{"compound": "Li2Ag2TiS4", "space_group": "I-42m", "system": "at 300 K", "method": "r²SCAN", "median phonon mean free path for heat conduction [nm]": 72, "thermal-conductivity-weighted median phonon group velocity [km/s]": 1.9, "median phonon scattering time for heat-carrying modes [ps]": 31}
{"compound": "RaCoIO6", "space_group": "P312", "method": "r²SCAN", "average net Bader charge per Ra atom [e]": 1.75, "average net Bader charge per Co atom [e]": 1.51, "average net Bader charge per I atom [e]": 3.53, "average net Bader charge per O atom [e]": -1.13}
{"compound": "Ni3S4", "space_group": "Fd-3m, cubic", "method": "HSE", "calculated band gap [eV]": 0.00}
{"compound": "DyRh3C", "space_group": "Pm-3m, cubic", "system": "electrons as charge carriers", "method": "HSE", "(S²σ/τ)_max at T = 300 K [×10¹⁰ W/(m K² s)]": 0.76, "(S²σ/τ)_max at T = 600 K [×10¹⁰ W/(m K² s)]": 2.9, "(S²σ/τ)_max at T = 900 K [×10¹⁰ W/(m K² s)]": 5.5}
{"compound": "La4Pd3Si(001) surface", "space_group": "Pmm2, orthorhombic", "system": "La termination above Si and, on the other side, La termination above Pd, Pd, La and La", "method": "r²SCAN", "surface energy γ̄ (mean of top and bottom surfaces) [J/m2]": 0.69, "mean direction-averaged surface stress (tensile positive) [N/m]": 1.3}
{"compound": "BaNiCrS3", "space_group": "Cmcm, orthorhombic", "method": "r²SCAN", "magnetic moment at the Ni site [μ_B]": -0.88, "magnetic moment at the Cr site [μ_B]": 3.05}
{"compound": "TiVB2", "space_group": "Amm2, orthorhombic", "method": "r²SCAN", "bulk modulus B_0 [GPa]": 247}
{"compound": "ZnMoO4·H2O", "space_group": "C2/c, monoclinic", "method": "r²SCAN", "electron occupation of the 1s subshell per hydrogen atom": 0.3, "occupied H 1s band center relative to the valence band maximum [eV]": -7.18}
{"compound": "Pd3Sn4(010) surface", "space_group": "C2/m, monoclinic", "system": "Pd3Sn4 termination above Pd3Sn4", "method": "r²SCAN", "outward displacement of the outermost Sn atoms relative to the slab centre [Å]": 0.03}
{"compound": "tetragonal As2O5", "system": "Cu interstitial", "method": "r2SCAN with HSE06 band edges", "remark": "further charges may be stable", "(+1/+2) CTL above the VBM [eV]": 1.56, "(+1/+2) CTL below the CBM [eV]": 2.13}
{"compound": "V2Mn2Co2GeSi", "space_group": "P-4m2, tetragonal", "method": "r2SCAN+SOC", "μ₀M_spin [T]": 0.25}
{"compound": "Sb8S9", "space_group": "R-3m, rhombohedral", "method": "r2SCAN+rVV10", "atomic volume [A^3/atom]": 25.4}
{"compound": "CaSeO4", "space_group": "Cmce, orthorhombic", "system": "T/K = 300", "method": "r²SCAN", "a-axis lattice thermal conductivity of a single 100 nm grain [W/(m·K)]": 3.3, "lattice contribution to the thermal conductivity along b within one grain of size 100 nm [W/(m·K)]": 2.3, "lattice thermal conductivity along the c axis within a single 100 nm grain [W/(m·K)]": 3.4}
{"compound": "RhAgSn4", "space_group": "I4/mcm, tetragonal", "method": "r²SCAN", "remark": "metallic, and in good metals electrons carry most of the heat", "bulk/shear modulus ratio": 2.47, "longitudinal sound velocity [km/s]": 3.83, "sound velocity v_T (shear mode) [km/s]": 1.96, "average sound speed v_avg [km/s]": 2.20, "T_Debye [K]": 235, "minimum phonon thermal conductivity [W/(m·K)]": 0.55}
{"compound": "MgGa3", "space_group": "I4/mmm, tetragonal", "method": "GGA-PBEsol", "intrinsic resistivity at 300 K [μΩ·cm]": 9.9}
{"compound": "Sc3RhInAl2Ge2", "space_group": "Amm2, orthorhombic", "method": "r²SCAN", "second-order elastic constant C11 [GPa]": 192, "second-order elastic constant C12 [GPa]": 69.0, "second-order elastic constant C13 [GPa]": 72.8, "second-order elastic constant C22 [GPa]": 184, "second-order elastic constant C23 [GPa]": 56.7, "second-order elastic constant C33 [GPa]": 199}
{"compound": "GaAl3O6", "space_group": "Pna21, orthorhombic", "method": "HSE", "calculated band gap [eV]": 5.93, "lab value": "GaAl3O6 (alloy, R-3c): band gap 7.88 eV (film, XPS energy-loss onset)"}
{"compound": "SrTmIO6", "space_group": "P-31c", "method": "r2SCAN shifted to the HSE06 gap", "remark": "4f levels left out", "direct absorption edge (α = 1 μm⁻¹) [eV]": 5.12, "calculated E_onset − E_g [eV]": 0.57, "direct absorption edge (α = 10 μm⁻¹) [eV]": 5.57, "coefficient of direct absorption for 589 nm light [per μm]": 0.00, "theoretical maximum power conversion efficiency of a 0.5 μm thick solar cell from direct absorption [%]": 0.0}
{"compound": "Mg2Ir4InGe3", "space_group": "P-4m2, tetragonal", "method": "HSE", "atomic volume [A^3/atom]": 17.5}
{"compound": "BaAgAs", "space_group": "P63/mmc, hexagonal", "system": "Ag_As + As_Ag antisite pair, charge: 0", "method": "r2SCAN+rVV10", "antisite pair formation energy (nearby sites) [eV]": 2.19}
{"compound": "Sn2IF3", "space_group": "C2221, orthorhombic", "method": "r²SCAN", "second-order elastic constant C11 [GPa]": 20.4, "second-order elastic constant C12 [GPa]": 6.6, "second-order elastic constant C13 [GPa]": 8.8, "second-order elastic constant C22 [GPa]": 18.1, "second-order elastic constant C23 [GPa]": 12.8, "second-order elastic constant C33 [GPa]": 31.4}
{"compound": "SrZnF4", "space_group": "Cmc21, orthorhombic", "method": "r²SCAN", "static dielectric constant": 10.9}
{"compound": "Sc2FePtC", "space_group": "P4/mmm, tetragonal", "method": "r²SCAN", "Fe–C nearest-neighbor distance [Å]": 1.82, "Sc–C nearest-neighbor distance [Å]": 2.27, "Sc–Pt nearest-neighbor distance [Å]": 2.91}
{"compound": "N", "space_group": "P63/mmc, hexagonal", "system": "+4.5% uniaxial deformation along [11-20], cell otherwise fixed", "method": "r2SCAN+D3(BJ)", "frequency of the lowest Γ-point optical mode (negative values denote imaginary frequencies) [cm⁻¹]": -54.74}